First-principles data

## InNaO2 (R-3m)
DFT-PBEsol results
average volume per atom: 12.5 Å³ per atom

## LiZnN (F-43m), at 5 GPa
DFT-PBEsol results
average volume per atom: 9.2 Å³ per atom
observed: LiZnN (F-43m) at ambient pressure: volume = 9.67 Å³/atom (diffraction)

## TmCuAu6 (Fm-3m)
DFT-r2SCAN results
average volume per atom: 17.8 Å³ per atom

## Cr3BiS6 (C2/m)
DFT-r2SCAN results
average volume per atom: 20.9 Å³ per atom

## NbYO4 (I4_1/amd)
DFT-r2SCAN results
average volume per atom: 14.6 Å³ per atom
observed: NbYO4 (C2/c): volume = 12.36 Å³/atom (diffraction)

## TlAlSi2As4 (C2/m)
r2SCAN+rVV10 results
average volume per atom: 26.0 Å³ per atom

## WPdCu2Te4 (P-42m)
DFT-r2SCAN results
average volume per atom: 26.4 Å³ per atom

## LaLiOTe (P4/nmm)
DFT-r2SCAN results
average volume per atom: 21.7 Å³ per atom

## hexagonal ReB2, [0001] axis strained uniaxially by -1%
PET-OMAD-S (machine-learned potential) results
average volume per atom: 8.9 Å³ per atom
observed: unstrained ReB2 (P63/mmc): volume = 9.08 Å³/atom (diffraction)

## V2LiO4 (P2/m)
r2SCAN+U results
average volume per atom: 9.2 Å³ per atom
observed: V2LiO4 (Fd-3m): volume = 10.00 Å³/atom (295 K, diffraction)

## ThAsI (R-3m)
r2SCAN+D4 results
average volume per atom: 36.4 Å³ per atom

## vacancy-ordered double perovskite WCs2Cl6 (Fm-3m)
DFT-r2SCAN results
average volume per atom: 30.3 Å³ per atom
observed: volume = 29.87 Å³/atom (293 K, diffraction)

## Ag2Se (Cmcm)
r2SCAN+rVV10 results
average volume per atom: 20.4 Å³ per atom
observed: Ag2Se (P212121): volume = 19.86 Å³/atom (290 K, diffraction)

## Al3Pd2Er3Ge (P-62m)
DFT-PBE results
average volume per atom: 20.0 Å³ per atom

## rorisite (CaFCl)
PET-OMAD-S+D3(BJ) (machine-learned potential) results
average volume per atom: 16.1 Å³ per atom
observed: volume = 17.23 Å³/atom (diffraction)

## BN (Fmm2), (010) plane strained biaxially by +1.5%
GFN1-xTB (tight binding) results
average volume per atom: 9.5 Å³ per atom
observed: unstrained BN (F-43m): volume = 5.91 Å³/atom (diffraction)

## Li2Co2P3O11 (Cm)
r2SCAN+U results
average volume per atom: 10.7 Å³ per atom

## Ti3CAs (Cmcm)
DFT-r2SCAN results
average volume per atom: 13.7 Å³ per atom

## V2F7 (Pna2_1)
r2SCAN+U+rVV10 results
average volume per atom: 13.6 Å³ per atom

## VLa3C3 (Cmcm)
DFT-r2SCAN results
average volume per atom: 19.4 Å³ per atom

## wurtzite HgS
DFT-PBE results
average volume per atom: 27.0 Å³ per atom
observed: HgS (F-43m): volume = 25.05 Å³/atom (diffraction)

## Ga2Se3 (C2221)
DFT-HSE06 results
average volume per atom: 25.1 Å³ per atom
observed: Ga2Se3 (Cc): volume = 24.56 Å³/atom (diffraction)

## c-BAs
PBE+D3(BJ) results
average volume per atom: 13.6 Å³ per atom
observed: volume = 13.63 Å³/atom (diffraction)

## ScC2 (P6/mmm)
WC results
average volume per atom: 8.2 Å³ per atom